Calculated properties

Within DFT-LDA, Hg2Be3Se3Te2 [Cm] (+2% uniaxial strain along [010]) is found to have a calculated bandgap of 0.51 eV.
Within r2SCAN+rVV10, NaInPaBr6 [P-31c] is found to have a formation energy per atom of -1.49 eV atom⁻¹.
The W_V defect in VAu3 [Pmmn] (1 in 8) was studied in GGA-PBEsol, where its a-axis length equals 4.652 Å, its b lattice parameter equals 5.833 Å, its lattice constant c equals 4.812 Å, its average distance from the dopant site to its 12 nearest neighbors equals 2.837 Å and its ΔV/V (per-atom volumes) equals 0.160 %.
Within r2SCAN with HSE06 band edges, the V_Zn defect in ilmenite-type ZnTiO3 [R-3] (in the growth that favours it most) (remark: further charges may be stable) is found to have an energy of formation for net charge +3 with the electron chemical potential at the VBM of 0.79 eV, an energy of formation for net charge +2 with the electron chemical potential at the VBM of 1.72 eV, an energy of formation for net charge +1 with the electron chemical potential at the VBM of 3.04 eV, an energy of formation for net charge 0 with the electron chemical potential at the VBM of 4.31 eV and an energy of formation for net charge -2 with the electron chemical potential at the VBM of 6.08 eV.
Within r²SCAN, La3YMg4 [P4/mmm] is found to have an unscreened plasma frequency of 2.57 eV, a root-mean-square Fermi velocity of 3.07 ×10⁵ m/s, a product of resistivity and mean free path of 25.7 ×10⁻¹⁶ Ω m², an ω_p,min of 1.93 eV, a maximum plasma frequency of 2.83 eV and a ρ × λ (best axis) of 20.4 ×10⁻¹⁶ Ω m².
Within r²SCAN, Ca2MgIr4Sn3 [P-4m2] is found to have a resistivity × MFP, worst axis of 23.5 ×10⁻¹⁶ Ω m².
Within r²SCAN, Mg4SiS6 [Cc] is found to have a volumetric mass density of 2.23 g/cm3, an E_hull (compound itself excluded from the hull) of 44 meV per atom and a cohesive energy (E_coh) of 4.06 eV atom⁻¹.
Within r²SCAN, IrZnSn4 [C2/m] is found to have an average net Bader charge per Ir atom of -1.23 e, an average net Bader charge per Zn atom of 0.26 e and an average net Bader charge per Sn atom of 0.24 e.
BeZrIrAl [F-43m] was studied in GGA-PBEsol, where its harmonic mean of the directional hole effective masses equals 0.494 m_e, its G_VRH equals 57.29 GPa, its VRH Young's modulus equals 155.1 GPa, its elastic stiffness coefficient c11 equals 215.4 GPa and its elastic stiffness coefficient c12 equals 156.9 GPa.
Within r²SCAN, MgV2Te4 [C2/m] is found to have a magnetization M of 0.57 Bohr magnetons per atom.
Within r²SCAN, Y2Au4AlSi3 [P-4m2] is found to have a resistivity × MFP, worst axis of 37.6 ×10⁻¹⁶ Ω m².
Within r²SCAN, LaCeH2Se2 [P-6m2] is found to have a calculated min. direct gap of 0.73 eV.
AmMoN3 [C2/c] was studied in r²SCAN, where its unscreened plasma frequency equals 0.76 eV, its root-mean-square Fermi velocity equals 0.97 ×10⁵ m/s, its product of resistivity and mean free path equals 90.1 ×10⁻¹⁶ Ω m², its ω_p,min equals 0.61 eV, its maximum plasma frequency equals 0.85 eV and its ρ × λ (best axis) equals 74.1 ×10⁻¹⁶ Ω m².
Within r2SCAN shifted to the HSE06 gap, NpTa3O10 [Fddd] is found to have a photon energy at which the direct absorption coefficient reaches 1 μm⁻¹ of 4.61 eV, a calculated absorption onset relative to the band gap of 0.56 eV, a photon energy at which the direct absorption coefficient reaches 10 μm⁻¹ of 6.30 eV, a direct-transition absorption coefficient α(589 nm) of 0.00 per μm and a η_max of an ideal 0.5 μm thick solar cell (direct transitions only) of 0.0 %.
Within r2SCAN+rVV10, ZrTaSe4 [P2/m] is found to have a monolayer strain on release from the crystal of 0.0 %, a layer-to-layer distance in the crystal of 6.23 Å and a minimum interlayer atom–atom distance of 3.62 Å.
Holes in CaAl2Ge2O8 [P-3] was studied in HSE06 with spin–orbit coupling (remark: The holes are so heavy that they may hop rather than move in bands, which the calculation assumes), where its (S²σ/τ)_max at room temperature equals 8.0 ×10¹⁰ W/(m K² s), its (S²σ/τ)_max at T = 600 K equals 8.4 ×10¹⁰ W/(m K² s) and its (S²σ/τ)_max at T = 900 K equals 9.8 ×10¹⁰ W/(m K² s).
a SrBiO2Cl(010) slab [P21/m] (4.2 Å film) was studied in TM, where its calculated bandgap equals 3.21 eV. Measurements on bulk SrBiO2Cl (Cmcm) find a band gap of 3.5 eV (powder).
Cu4Mn3FeIn8O20 [Pmm2] (double counting: following, kelvin: 600) was studied in PBEsol+DMFT at 600 K, where its magnetic-ion character at the poorer band edge in DMFT, set to 0 if gapless or if a wide band determines the gap equals 2 %.
Within r²SCAN, La2Pt4GeAs3 [P-4m2] is found to have an unscreened plasma frequency of 3.87 eV, a root-mean-square Fermi velocity of 5.50 ×10⁵ m/s, a product of resistivity and mean free path of 19.3 ×10⁻¹⁶ Ω m², an ω_p,min of 2.80 eV, a maximum plasma frequency of 4.31 eV and a ρ × λ (best axis) of 15.8 ×10⁻¹⁶ Ω m².
ZrNiRuZn [Pmmm] was studied in r²SCAN, where its NN Ni–Zn separation equals 2.65 Å and its NN Zr–Ru separation equals 2.65 Å.
Cu2HfTeSe2 [C2/m] was studied in r2SCAN with spin–orbit coupling, where its energy separation of the spin-split valence bands equals 0.00 meV, its coefficient α of the SOC-induced valence-band spin splitting equals 0.00 eV Å, its spin-splitting energy ΔE (CB) equals 0.00 meV and its spin-splitting coefficient α_CB equals 0.00 eV Å.
Within r²SCAN, ZnAl4 [R-3m] is found to have a stiffness matrix element C11 of 143 GPa, a stiffness matrix element C12 of 69.2 GPa, a stiffness matrix element C13 of 64.8 GPa, a stiffness matrix element C33 of 145 GPa, a stiffness matrix element C44 of 35.1 GPa and a stiffness matrix element C14 of -3.1 GPa.
Within r²SCAN, ScMg2Au3 [P-3m1] is found to have a shear modulus of elasticity of 35.3 GPa, a Young's modulus E of 94.7 GPa, a Poisson ratio of 0.34, a volumetric mass density of 10.4 g/cm3, a bulk modulus of elasticity of 99.5 GPa and an A^U of 1.1.
La4N2Te2Se [C2/m] was studied in r2SCAN with spin–orbit coupling, where its energy separation of the spin-split valence bands equals 0.00 meV, its coefficient α of the SOC-induced valence-band spin splitting equals 0.00 eV Å, its spin-splitting energy ΔE (CB) equals 0.00 meV and its spin-splitting coefficient α_CB equals 0.00 eV Å.
LaCo2B2N [I4/mmm] was studied in r²SCAN, where its color coordinate L* equals 77, its redness (a*) equals 1, its b* coordinate in CIELAB colour space equals 0.00 and its chroma (C*_ab) equals 1.
Pt(001) on β-YF3-structured YF3(010) was studied in r2SCAN+rVV10 (remark: this method failed a lab check: a work of adhesion's change between two substrates), where its ideal work of separation (W_sep) equals 0.45 J/m², its W_ad (capped at 2γ_metal) equals 0.45 J/m² and its wetting angle θ equals 145 degrees.
Within DD-RSH-CAM, the W_Nb defect in t-LaNbO4 is found to have a (+/0) CTL above the VBM of 4.87 eV and a donor ionization energy (+/0) of 2.18 eV.
Within r²SCAN, cubic InAs [F-43m] is found to have a magnetization M of 0.00 Bohr magnetons per atom.
ML GaS/Co(0001) was studied in r2SCAN+rVV10 with HSE06 band edges (remark: this method failed a lab check: a barrier's change between two contacts, against spectra), where its n-type Schottky barrier equals 0.635 eV and its p-type Schottky barrier equals 2.639 eV.
Within r²SCAN, Mg2RhAu4 [I4/mmm] is found to have a principal component of the electric field gradient at the magnesium site of 1.82 ×10²¹ V/m², a quadrupole asymmetry parameter for magnesium of 0.86, a magnitude of e²qQ/h at the Mg site of 8.76 MHz, a highest-frequency Mg NQR line of 2.37 MHz and a quadrupole asymmetry parameter for rhodium of 0.00.
EuMo6S8 [R-3] was studied in HSE, where its calculated bandgap equals 0.00 eV.
Within v2-sregTM, RbNa3Ga4H4 [Pm] is found to have a calculated bandgap of 0.00 eV.